Computed values

HSE06+SOC gives hole carriers in AsCdPSn [Cc] a peak τ-scaled power factor σS²/τ at 300 K of 8.1 ×10¹⁰ W/(m K² s), a peak τ-scaled power factor σS²/τ at 600 K of 29 ×10¹⁰ W/(m K² s) and a peak τ-scaled power factor σS²/τ at 900 K of 56 ×10¹⁰ W/(m K² s).
r²SCAN gives NbNiSi [Pnma] an incompressibility of 222 GPa.
GGA-PBEsol gives GaLaLi2O4 [I-42m] (in the Li2LaAlO4 lattice) a lowest zone-center optical phonon frequency (negative if imaginary) of 172.2 cm⁻¹, a relative permittivity εr (electronic contribution, averaged over directions) of 4.112, a n_avg (long-wavelength limit, mean over directions) of 2.028 and a birefringence (ne − no) of 0.022.
HSE06+SOC predicts that conduction electrons in Pd5SeZn [P4/mmm] has a S at carrier concentration 1e+18 cm⁻³ and T = 900 K of 34 uV/K, a S at carrier concentration 1e+19 cm⁻³ and T = 900 K of 34 uV/K, a S at carrier concentration 1e+20 cm⁻³ and T = 900 K of 34 uV/K and a S at carrier concentration 1e+21 cm⁻³ and T = 900 K of 32 uV/K.
r²SCAN+rVV10 predicts that GeTe6V(201) surface [C2/m] (top layer a half-occupied layer of Te, then Te, Te, a half-occupied layer of Te and V) has an isotropic surface stress f (tensile positive) of 0.1 N/m.
r²SCAN with HSE06 band edges predicts that In replacing Ge in B20 GeRu (defect formation energy minimized over growth conditions) has an energy of formation for net charge 0 with the electron chemical potential at the VBM of 1.10 eV and an energy of formation for net charge -1 with the electron chemical potential at the VBM of 1.11 eV.
r²SCAN+rVV10 gives hexagonal Ta5N6(0001) covered by cubic LaSe(100) a work of separation per unit area of 1.69 J/m^2, a shortest interatomic distance across the interface of 2.53 angstrom and a contact potential difference Φ(LaSe) − Φ(Ta5N6) of -1.70 eV.
GGA-PBEsol gives stannite Cu2CdSnSe4 [I-42m] (+1.5% uniaxial strain along [001]) a lowest zone-center optical phonon frequency (negative if imaginary) of 46.67 cm⁻¹.
HSE predicts that Ge3Mg2O8(110) surface [C2/m] (top layer O, then O and Mg, from the bulk band edges) has an E_vac − E_CBM of 3.51 eV.
r²SCAN gives ScZr11 [P6/mmm] a CIE L* of 81, a CIELAB a* (+ red, − green) of 1, a color parameter b* of 1 and a C*ab of 1.
r²SCAN predicts that AuNZr3 [Pm-3m] has an absorption cross section per particle volume (C_abs/V) for a small sphere immersed in water, 400 to 700 nm of 13 μm²/μm³ and an absorption cross section per particle volume (C_abs/V) for a small sphere immersed in water, 700 to 1350 nm of 5.2 μm²/μm³.
PET-OMAD-S (machine-learned potential) predicts that AgPSr [P-6m2] has a lowest zone-center optical phonon frequency (negative if imaginary) of 106.1 cm⁻¹.
r²SCAN+SOC predicts that MoFe5 [F-43m] has a m_orb(Mo) for M ∥ a of -0.020 μB.
HSE06+SOC predicts that hole carriers in CdHgSe2 [Pmn2_1] has a S at carrier concentration 1e+18 cm⁻³ and T = 600 K of 559 uV/K and a S at carrier concentration 1e+21 cm⁻³ and T = 600 K of 78 uV/K.
r²SCAN gives Np3CmO8 [R-3m] a me* of 4.60 m_0.
r²SCAN gives AgHf8Ni3 [P4/mmm] a DOS at EF with SOC of 0.65 per eV per atom.
r²SCAN gives Ba3BiSn4 [I4/mcm] a density of states at the Fermi level of 0.58 per eV per atom.
r²SCAN+SOC gives conduction electrons in S3Y2 [Pnma] (remark: The undoped crystal's own electrons and holes change the coefficient by 10 μV/K or more up to 10¹⁸ per cm³ at 900 K, and the second set's often at heavier doping and lower temperature too. Those values hang on the gap, and on giving electrons and holes the same relaxation time. r2SCAN usually makes a gap too narrow. HSE06 gives these bands a gap of 1.44 eV) a peak τ-scaled power factor σS²/τ at 300 K of 2.9 ×10¹⁰ W/(m K² s), a peak τ-scaled power factor σS²/τ at 600 K of 8.1 ×10¹⁰ W/(m K² s) and a peak τ-scaled power factor σS²/τ at 900 K of 14 ×10¹⁰ W/(m K² s).
HSE predicts that AsCd3IMgSe2 [P1] has an average volume per atom of 30.7 A^3/atom.
HSE06+SOC predicts that AlAs/Al0.625Ga0.375As on GaAs(110) has an Ec(Al0.625Ga0.375As) - Ec(AlAs) of 0.201 eV, an Ev(AlAs) - Ev(Al0.625Ga0.375As) of -0.218 eV, a calculated band gap Eg of AlAs of 1.969 eV and a calculated band gap Eg of Al0.625Ga0.375As of 1.952 eV.
PBE0 predicts that a B–B defect pair (B_{Si}–B_{Si}) in alpha-quartz O2Si [P3_221] has a double acceptor level (1-/2-) above Ev of 4.33 eV.
r²SCAN+rVV10 gives Na3CeZr2Te6 [C2/m] a local magnetic moment on Ce of 1.11 μB and a local magnetic moment on Zr of 0.52 μB.
r²SCAN+rVV10 predicts that Cr4VTe8 [P-3m1] has a calculated band gap of 0.00 eV.
When BaO2 (I4/mmm) is measured, the highest zone-centre phonon is 843 cm⁻¹ (powder, Raman). r²SCAN predicts that BaO2 [C2/c] (remark: without LO-TO splitting) has a maximum zone-center phonon frequency (no LO-TO splitting) of 939 cm⁻¹.